Calculated properties

Within PBEsol+DMFT at 600 K, NaCo4O8 (I4/m) (double counting: following, kelvin: 600) is found to have a magnetic-ion contribution to the states at the poorer edge of the DMFT gap (0 if there is no gap or a wide band sets it) of 0.0 % and an electronic heat capacity coefficient by DMFT of 100 mJ/(mol K²).
Within PET-OMAD-S (machine-learned potential), L12 LiAl₃ is found to have an orientation-averaged linear thermal expansion coefficient α_L(300 K) of 15.00 ppm/°C, an average Grüneisen parameter at 300 K of 1.163, an isobaric heat capacity at 300 K of 90.28 J/(mol K) and an entropy (298.15 K) of 97.16 J/(mol K).
PmAlSi (I4₁md, No. 109) was studied in PBEsol, quasi-harmonic to first order, at constant pressure, where its constant-pressure heat capacity at 300 K calculated with PBEsol equals 67.8 J/(mol K).
BaBe₂N₂ (I4/mcm, No. 140) was studied in PBEsol, harmonic, where its top-to-bottom frequency ratio of the lowest-lying gap in the PBEsol phonon spectrum (1 when there is no gap) equals 1.03, its ZPE (PBEsol) equals 88.7 meV per atom and its phonon entropy at 298 K calculated with the PBEsol functional equals 86.0 J/(mol K).
fluorite-type SrCl₂ (under 1.5 GPa pressure) was studied in PBEsol, where its lowest zone-centre optic mode frequency (negative when imaginary) equals 155.2 cm^-1, its orientation-averaged linear thermal expansion coefficient α_L(300 K) equals 18.69 ppm/°C, its average Grüneisen parameter at 300 K equals 1.695, its isobaric heat capacity at 300 K equals 73.65 J/(mol K) and its entropy (298.15 K) equals 109.53 J/(mol K). When SrCl2 (Fm-3m) at ambient pressure is measured, the linear thermal expansion coefficient is 21 10⁻⁶/K (298 K), the heat capacity is 75.6 J/(mol K) (298.15 K, evaluated compilation) and the standard entropy is 117 J/(mol K) (298 K).
Heusler Pd₂HfAl (Fm-3m, No. 225) was studied in r2SCAN, harmonic, where its r2SCAN ratio of the top to the bottom of the first phonon gap (1 if gapless) equals 1.52, its r2SCAN-calculated energy of zero-point motion equals 24.9 meV per atom, its r2SCAN phonon entropy S_ph(298 K) equals 160.4 J/(mol K) and its constant-volume heat capacity at 298 K (r2SCAN, harmonic approximation) equals 95.6 J/(mol K).
Within a learned potential, harmonic, on a structure that the potential relaxed and DFT didn't, NaTlO (R3m, No. 160) is found to have a first phononic band gap edge ratio from a machine-learned interatomic potential (upper/lower, 1 when there is no gap) of 1.16, a ZPE (MLIP) of 35.7 meV per atom and a vibrational entropy at 298 K by a learned potential of 99.9 J/(mol K).
Within PET-OMat, harmonic (on a structure that the potential relaxed and DFT didn't), MnF3 (C2/m) is found to have a first phononic band gap edge ratio from a machine-learned interatomic potential (upper/lower, 1 when there is no gap) of 1.06, a ZPE (MLIP) of 51.1 meV per atom, a vibrational entropy at 298 K by a learned potential of 100.4 J/(mol K) and a lattice specific heat C_v at 298 K (harmonic phonons, ML potential) of 84.0 J/(mol K). Measurements on MnF3 (C2/c) find a standard entropy of 97.1 J/(mol K) (298 K) and a heat capacity of 91 J/(mol K) (298 K).
hexagonal Laves phase ZrAl₂ was studied in PBEsol, quasi-harmonic to first order, at constant pressure, with the electrons' part, if any, where its constant-pressure heat capacity at 300 K calculated with PBEsol equals 68.4 J/(mol K).
Within PBEsol, L21 HfNi₂Al is found to have a lowest zone-centre optic mode frequency (negative when imaginary) of 116.5 cm^-1, an orientation-averaged linear thermal expansion coefficient α_L(300 K) of 10.46 ppm/°C, an average Grüneisen parameter at 300 K of 1.890, an isobaric heat capacity at 300 K of 96.84 J/(mol K) and an entropy (298.15 K) of 133.20 J/(mol K).
Ta₃V (Fm-3m, No. 225) was studied in PET-OMAD-S (machine-learned potential), where its orientation-averaged linear thermal expansion coefficient α_L(300 K) equals 8.388 ppm/°C, its average Grüneisen parameter at 300 K equals 1.784, its isobaric heat capacity at 300 K equals 97.80 J/(mol K) and its entropy (298.15 K) equals 160.84 J/(mol K).
PbCl₂ (Fm-3m, No. 225) was studied in PET-MAD, harmonic, at constant volume, on a structure that the potential relaxed and DFT didn't, where its lattice specific heat C_v at 298 K (harmonic phonons, ML potential) equals 72.9 J/(mol K). When PbCl2 (C23, Pnma) is measured, the heat capacity is 77.1 J/(mol K) (298.15 K).
hcp Re (P63/mmc) was studied in PBEsol, where its lowest zone-centre optic mode frequency (negative when imaginary) equals 82.05 cm^-1, its orientation-averaged linear thermal expansion coefficient α_L(300 K) equals 5.505 ppm/°C, its α_⊥c(300 K) equals 5.955 ppm/°C, its linear thermal expansion coefficient parallel to the c axis at 300 K equals 4.605 ppm/°C, its average Grüneisen parameter at 300 K equals 2.371 and its isobaric heat capacity at 300 K equals 24.83 J/(mol K). In the lab, it shows a linear thermal expansion coefficient of 6.6 10⁻⁶/K (hexagonal), a linear thermal expansion coefficient of 6.7 10⁻⁶/K (hcp (A3), in the basal plane, 293 to 773 K), a linear thermal expansion coefficient of 6.25 10⁻⁶/K (along c, 293 to 1200 K), a Grüneisen parameter of 2.44 and a heat capacity of 25.5 J/(mol K) (293 to 373 K).
Within PBEsol, quasi-harmonic to first order, at constant pressure, with the electrons' part, if any, Be₂SiC₂ (P4₂/nmc, No. 137) is found to have a constant-pressure heat capacity at 300 K calculated with PBEsol of 69.5 J/(mol K).
AlB2-type YB₂ (under 8 GPa pressure) was studied in PBEsol, where its entropy (298.15 K) equals 43.59 J/(mol K).
Within PBEsol, harmonic, NiAs-type TiAs (P63/mmc) (at: M) is found to have a top-to-bottom frequency ratio of the lowest-lying gap in the PBEsol phonon spectrum (1 when there is no gap) of 1, a ZPE (PBEsol) of 37.5 meV per atom, a phonon entropy at 298 K calculated with the PBEsol functional of 56.4 J/(mol K), a constant-volume heat capacity at 298 K (PBEsol, harmonic approximation) of 45.8 J/(mol K) and a lowest phonon frequency at the M point (PBEsol, negative values denote imaginary modes) of 79 cm^-1.
2H-LiNbS₂ was studied in r2SCAN, quasi-harmonic to first order, at constant pressure, where its constant-pressure heat capacity C_p at 300 K computed with the r2SCAN functional equals 87.2 J/(mol K).
Within PBEsol, ordered K₂Se₀.₇₅S₀.₂₅ (Pm-3m, No. 221) is found to have an orientation-averaged linear thermal expansion coefficient α_L(300 K) of 26.22 ppm/°C, an average Grüneisen parameter at 300 K of 1.291, an isobaric heat capacity at 300 K of 75.21 J/(mol K), an entropy (298.15 K) of 128.52 J/(mol K), a mean electronic dielectric constant ε_∞ of 3.315 and a n_avg (long-wavelength limit, mean over directions) of 1.821.
LiZn12 (I4/mmm) was studied in a learned potential, quasi-harmonic to first order, at constant pressure, on a structure that the potential relaxed and DFT didn't, where its constant-pressure heat capacity at 300 K from a machine-learning potential equals 329 J/(mol K).
Ru₂IrNi (P-6m2, No. 187) was studied in PET-OMAD-S (machine-learned potential), where its entropy (298.15 K) equals 119.12 J/(mol K).
Within harmonic phonons (r2SCAN+U, with PBEsol+U's Born charges), Li₂MnF₆ (P321, No. 150) is found to have an ω_upper/ω_lower of the lowest-lying phonon gap (r2SCAN+U, 1 if none) of 1.19, a vibrational zero-point energy at the r2SCAN+U level of 61.9 meV per atom, a phonon entropy at 298 K calculated with r²SCAN+U of 178.2 J/(mol K) and a harmonic lattice specific heat at T = 298 K at the r²SCAN+U level of 178.2 J/(mol K).
Within PBEsol, harmonic, LiCm₂HO₃ (Immm, No. 71) is found to have a phonon entropy at 298 K calculated with the PBEsol functional of 2.61 k_B per atom, a minimum phonon wavenumber over wave vectors that double the unit cell (DFT-PBEsol, negative when imaginary) of 50 cm^-1, a PBEsol wavenumber of the highest mode at q = 0 with no LO-TO correction of 1492 cm^-1, an average phonon frequency (PBEsol) of 399 cm^-1, a ZPE (PBEsol) of 74.2 meV per atom and a top-to-bottom frequency ratio of the lowest-lying gap in the PBEsol phonon spectrum (1 when there is no gap) of 1.12.
Within PET-MAD, harmonic, at constant volume, on a structure that the potential relaxed and DFT didn't, NaGa₃P₂S₂ (P-4m2, No. 115) (element: Na) is found to have a lattice specific heat C_v at 298 K (harmonic phonons, ML potential) of 177.6 J/(mol K).
Within PBEsol, quasi-harmonic to first order, at constant pressure, with the electrons' part, if any, CaB₂C₄ (Amm2, No. 38) is found to have a constant-pressure heat capacity at 300 K calculated with PBEsol of 83.3 J/(mol K).
CaAlSi (I41md) (temperature: 300) was studied in self-consistent phonons (a learned potential corrected by PBEsol, on DFT's structure as the potential relaxed it when warm), where its vibrational entropy at 300 K (SCPH, PBEsol-corrected ML potential) equals 85.2 J/(mol K) and its T_min for dynamical stability (SCPH, PBEsol-corrected MLIP) equals 0.0 K.
w-BN was studied in PET-OMAD-S (machine-learned potential), where its entropy (298.15 K) equals 7.312 J/(mol K). In the lab, BN (phase not stated) shows a standard entropy of 14.8 J/(mol K) (298 K).
Within PBEsol, SrHCl (P4/nmm) is found to have an orientation-averaged linear thermal expansion coefficient α_L(300 K) of 19.83 ppm/°C, an average Grüneisen parameter at 300 K of 1.608, an isobaric heat capacity at 300 K of 56.58 J/(mol K) and an entropy (298.15 K) of 77.04 J/(mol K).
Within PET-OMAD-S (machine-learned potential), AgAl (P6₃/mmc, No. 194) is found to have an entropy (298.15 K) of 69.86 J/(mol K).
Within a learned potential, quasi-harmonic to first order, at constant pressure, on a structure that the potential relaxed and DFT didn't, Ir₅Zn₂GeB₂ (P4/mbm, No. 127) is found to have a constant-pressure heat capacity at 300 K from a machine-learning potential of 225 J/(mol K).
face-centered cubic Pt was studied in PBEsol, where its orientation-averaged linear thermal expansion coefficient α_L(300 K) equals 8.255 ppm/°C, its average Grüneisen parameter at 300 K equals 2.571, its isobaric heat capacity at 300 K equals 25.79 J/(mol K) and its entropy (298.15 K) equals 40.86 J/(mol K). When it is measured, the linear thermal expansion coefficient is 8.9 10⁻⁶/K (293 K, selected literature value), the Grüneisen parameter is 2.54 (fcc), the heat capacity is 26.4 J/(mol K) (273 to 373 K, mean over range) and the standard entropy is 41.8 J/(mol K) (fcc, 298 K).
TaPd₂ (Immm, No. 71) was studied in PBEsol, where its lowest zone-centre optic mode frequency (negative when imaginary) equals 122.0 cm^-1, its orientation-averaged linear thermal expansion coefficient α_L(300 K) equals 8.561 ppm/°C, its average Grüneisen parameter at 300 K equals 2.252, its isobaric heat capacity at 300 K equals 74.22 J/(mol K) and its entropy (298.15 K) equals 108.63 J/(mol K).
SrGaGeH (P3m1, No. 156) was studied in PET-OMAD-S (machine-learned potential), where its entropy (298.15 K) equals 118.88 J/(mol K).